Calculated properties

Mg(BF4)2 (space group C2/m), electrons
functional: HSE06 with spin–orbit coupling
maximum power factor per unit relaxation time (PF/τ) at 300 K: 3.3 ×10¹⁰ W/(m K² s)
maximum power factor per unit relaxation time (PF/τ) at 600 K: 9.3 ×10¹⁰ W/(m K² s)
maximum power factor per unit relaxation time (PF/τ) at 900 K: 17 ×10¹⁰ W/(m K² s)

Sr2Y2O5 (space group P21/m)
functional: DFT-r2SCAN
atomic volume: 15.3 Å^3/atom

Sc2InAlN4 (space group Cmmm), -1% biaxial strain in the (100) plane
functional: DFT-r2SCAN
E_strained − E_unstrained: 3.567 meV per atom
half-trace of the in-plane stress tensor (compression negative): -4.979 GPa

GdYO2Se (space group P3m1)
functional: DFT-r2SCAN
net spin moment: 0.00 μB/atom

Zr66.7Ni33.3 glass
functional: DFT-r2SCAN
remark: a learned potential made the glass; this method failed its lab check
thermal conductivity κ at 100 K: 1.96 W/m-K
thermal conductivity κ at 150 K: 2.75 W/m-K
thermal conductivity κ at 200 K: 3.52 W/m-K
thermal conductivity κ at 250 K: 4.28 W/m-K
thermal conductivity κ at 400 K: 6.57 W/m-K
thermal conductivity κ at 500 K: 8.13 W/m-K

Sr2ThH8 (space group Immm)
functional: DFT-r2SCAN
rms vibrational amplitude of strontium along a single axis at T = 298 K: 0.091 Å
rms vibrational amplitude of thorium along a single axis at T = 298 K: 0.069 Å
rms vibrational amplitude of hydrogen along a single axis at T = 298 K: 0.157 Å

Mg5ZnS2Te4 (space group P3m1)
functional: DFT-PBEsol
elastic stiffness c13: 28.48 GPa
elastic stiffness c33: 75.47 GPa
elastic stiffness c44: 10.58 GPa
Poisson's ratio (Voigt–Reuss–Hill average): 0.351
longitudinal wave speed cL in a polycrystal: 4.109 km/s
vt (polycrystal): 1.971 km/s

Sc4MgAg (space group P4/mmm)
functional: DFT-PBEsol
ΔHf: -0.08 eV per atom

Zr3RhAu2Zn3 (space group P-62m)
functional: DFT-r2SCAN
remark: metallic, and in good metals electrons carry most of the heat
bulk modulus divided by modulus of rigidity: 2.57
longitudinal wave velocity: 4.56 km/s
vt: 2.31 km/s
average sound velocity: 2.59 km/s
Debye temperature TD: 297 K
minimum lattice contribution to the thermal conductivity: 0.76 W/m-K

K2Np(PO4)2 (space group P-3)
functional: r2SCAN+U
magnetisation μ0M: 0.16 T

C4H10Cl4O2W (space group Cc)
functional: r2SCAN+rVV10 shifted to the HSE06 gap
zero-frequency electronic refractive index: 1.76
high-frequency dielectric constant ε∞: 3.09
RI at 589 nm: 1.70
optical anisotropy Δn in the long-wavelength limit: 0.069
refractive-index anisotropy at 589 nm: 0.061
threshold energy for direct absorption of 1 per micrometer: 1.60 eV

CaMgF4 (space group Cmc2_1)
functional: DFT-r2SCAN
hull distance: 63 meV per atom
E_coh per atom: 5.20 eV per atom
ρ_calc: 3.15 g/cm³

Sr3MgPdO6 (space group R-3c)
functional: DFT-r2SCAN
calculated smallest valence-to-conduction band separation at the same k-point: 2.64 eV

BiAlS (space group C2/m)
functional: r2SCAN+rVV10
absolute value of eQV_zz/h at the aluminum nucleus: 9.96 MHz
highest pure quadrupole resonance frequency of aluminum: 2.93 MHz
electric field gradient Vzz at S: 1.30 ×10²¹ V/m²
EFG asymmetry parameter η at the S site: 0.76
absolute value of eQV_zz/h at the sulfur nucleus: 2.18 MHz
highest pure quadrupole resonance frequency of sulfur: 1.19 MHz

C6H10INO2 (space group P-1)
functional: r2SCAN+rVV10
electron effective mass for density of states calculations: 5.2 m0
effective density of states at the conduction band edge at 300 K: 3e+20 cm⁻³
CB1–CB2 separation: 0.58 eV
hole effective mass mp*: 5.1 m0
density of states effective mass of holes: 6.0 m0
NV (300 K): 3.7e+20 cm⁻³

AgBi2F8 (space group C2/m)
functional: DFT-r2SCAN
electron effective mass for density of states calculations: 7.5 m0
effective density of states at the conduction band edge at 300 K: 5.2e+20 cm⁻³
energy offset of the next same-spin conduction band: 4.58 eV
hole effective mass mp*: 3.7 m0
density of states effective mass of holes: 5.4 m0
NV (300 K): 3.2e+20 cm⁻³

Ba2Cu2ZrSe5 (space group C2/m)
functional: r2SCAN+rVV10
band center ε_4p − E_VBM of occupied Se states: -3.19 eV

Ag0.5K0.5TaO3/Ca0.5Pb0.5Sn0.25Ti0.75O3 interface grown on KTaO3(001)
functional: a dielectric-dependent hybrid with spin–orbit coupling
remark: this method failed a lab check: barrier for electrons
conduction band offset ΔEc (positive if lower in Ag0.5K0.5TaO3): -0.124 eV

tetragonal In2S3
functional: DFT-HSE06
calculated E_gap: 1.87 eV
expt.: band gap = 2.12 eV (powder, optical characterisation)

Pd3Au2Bi2 (space group C2/m)
functional: DFT-r2SCAN
electric field gradient Vzz at Bi: 11.6 ×10²¹ V/m²
EFG asymmetry parameter η at the Bi site: 0.41
absolute value of eQV_zz/h at the bismuth nucleus: 119 MHz
highest pure quadrupole resonance frequency of bismuth: 19.5 MHz

ferroelectric orthorhombic HfO2, (La_Hf–La_Hf) defect complex
functional: DFT-HSE06
remark: shallow levels aren't counted
q_min (most negative stable charge): -2 e

ordered zincblende SiGe, migration of the Br interstitial, charge state +1
functional: CCSD(T) embedded in RPA+
remark: At the highest saddle the closed shell isn't the lowest electronic state; The region's orbitals weren't clearly set apart from the rest in both structures, so the two regions may not be alike; The program warned of embedding_orbital_count_uncertain; not checked against measurements
3D migration barrier: 1.86 eV

RbCoRhCl6 (space group C2)
functional: r2SCAN+U+rVV10
electric field gradient Vzz at Rb: -4.57 ×10²¹ V/m²
EFG asymmetry parameter η at the Rb site: 0.01
absolute value of eQV_zz/h at the rubidium nucleus: 14.7 MHz
highest pure quadrupole resonance frequency of rubidium: 7.37 MHz
electric field gradient Vzz at Co: 8.44 ×10²¹ V/m²
EFG asymmetry parameter η at the Co site: 0.03

Cu2GeS3 (space group Imm2), electron carriers
functional: r2SCAN with spin–orbit coupling
remark: The undoped crystal's own electrons and holes change the coefficient by 10 μV/K or more up to 10¹⁹ per cm³ at 300 K, up to 10²⁰ at 600 K and up to 10²⁰ at 900 K, and the second set's often at heavier doping and lower temperature too. Those values hang on the overlap, and on giving electrons and holes the same relaxation time. r2SCAN can close a real gap. HSE06 gives these bands a gap of 0.65 eV
S (600 K, doping 1e+18 cm⁻³): -40 μV/K
S (600 K, doping 1e+19 cm⁻³): -47 μV/K
S (600 K, doping 1e+20 cm⁻³): -99 μV/K
S (600 K, doping 1e+21 cm⁻³): -60 μV/K

Ca2MgIn6 (space group P-3m1)
functional: DFT-r2SCAN
wavelength of the reflectance dip: 720 nm
reflectivity at the dip: 66 %

Cs3KZn2H8 (space group P-3m1)
functional: DFT-r2SCAN
CBM effective mass: 0.53 m0

CaZnHf2N4 (space group Cmcm)
functional: DFT-r2SCAN
elastic constant C44: 91.8 GPa
elastic constant C55: 105 GPa
elastic constant C66: 84.7 GPa

InGaAs2 channel with an amorphous Sc0.7Ga0.3O1.5 dielectric
functional: r2SCAN with hybrid band edges
remark: a learned potential made the glass; this method failed its lab check
conduction-edge offset (Sc0.7Ga0.3O1.5 relative to InGaAs2): 2.447 eV
valence-edge offset (hole barrier): 2.742 eV

Sr2Zn2As3 (space group C2/m)
functional: DFT-r2SCAN
high-frequency dielectric constant ε∞: 11.1
phonon contribution to the static permittivity: 7.53
refractive index n: 3.34
birefringence: 0.241
reflectance in the transparent region below the gap: 0.290
electronic contribution to the polarizability: 30.9 Å³ per formula unit

Ca(BF4)F (space group C2/c)
functional: DFT-r2SCAN
electric field gradient Vzz at Ca: -7.10 ×10²¹ V/m²
EFG asymmetry parameter η at the Ca site: 0.15
absolute value of eQV_zz/h at the calcium nucleus: 7.00 MHz
highest pure quadrupole resonance frequency of calcium: 1.50 MHz
electric field gradient Vzz at B: -0.113 ×10²¹ V/m²
EFG asymmetry parameter η at the B site: 0.71

YbB2 (space group P6/mmm)
functional: DFT-r2SCAN
electric field gradient Vzz at B: 0.54 ×10²¹ V/m²
EFG asymmetry parameter η at the B site: 0.00
absolute value of eQV_zz/h at the boron nucleus: 0.534 MHz
highest pure quadrupole resonance frequency of boron: 0.267 MHz

Ba4GaGe3 (space group Pmm2)
functional: DFT-r2SCAN
electric field gradient Vzz at Ga: -2.76 ×10²¹ V/m²
EFG asymmetry parameter η at the Ga site: 0.51
absolute value of eQV_zz/h at the gallium nucleus: 11.4 MHz
highest pure quadrupole resonance frequency of gallium: 5.94 MHz